- zircon erbium vanadate: LDA elastic modulus C$_{33}$ 358 GPa, elastic modulus C$_{44}$ 49.5 GPa, elastic modulus C$_{66}$ 19.4 GPa; vs lab value: C33 = 313 GPa (Brillouin scattering), C44 = 50.1 GPa (Brillouin scattering), C66 = 17.7 GPa (Brillouin scattering)
- orthorhombic perovskite neodymium scandium oxide: optB86b-vdW elastic modulus C$_{33}$ 281 GPa, elastic modulus C$_{44}$ 86.5 GPa, elastic modulus C$_{66}$ 103 GPa
- LuNiSiN in P4/nmm: r2SCAN elastic modulus C$_{33}$ 348.1 GPa, elastic modulus C$_{44}$ 106.2 GPa, ν$_H$ 0.287, longitudinal sound speed in the polycrystalline material 5.652 km/s, polycrystalline transverse sound velocity 3.088 km/s, elastic Debye temperature θ$_D$ 436.3 K
- hexavanadium tridecaoxide in C2/m: r2SCAN+D3 elastic modulus C$_{33}$ 286 GPa, elastic modulus C$_{44}$ 63.9 GPa, elastic modulus C$_{66}$ 54.9 GPa
- CaIrRuSi$_2$ in I$\bar{4}$m2: HSE06 elastic modulus C$_{33}$ 195.8 GPa, elastic modulus C$_{44}$ 72.48 GPa, ν$_H$ 0.233, longitudinal sound speed in the polycrystalline material 5.780 km/s, polycrystalline transverse sound velocity 3.411 km/s, elastic Debye temperature θ$_D$ 440.6 K
- Zr$_3$PdPtNiAl$_3$ in P$\bar{6}$: PBEsol elastic modulus C$_{33}$ 193.8 GPa, elastic modulus C$_{44}$ 95.55 GPa, ν$_H$ 0.303, longitudinal sound speed in the polycrystalline material 5.627 km/s, polycrystalline transverse sound velocity 2.990 km/s, elastic Debye temperature θ$_D$ 388.6 K
- mercury(II) telluride in F$\bar{4}$3m: PBE0 elastic modulus C$_{33}$ 53.6 GPa, elastic modulus C$_{44}$ 22.5 GPa, elastic modulus C$_{66}$ 22.5 GPa; vs lab value: C44 = 20.4 GPa (single crystal, 290 K)
- YCu2Al3 in P6/mmm: PBEsol elastic modulus C$_{33}$ 220.1 GPa, elastic modulus C$_{44}$ 83.43 GPa, ν$_H$ 0.216, longitudinal sound speed in the polycrystalline material 6.407 km/s, polycrystalline transverse sound velocity 3.857 km/s, elastic Debye temperature θ$_D$ 501.7 K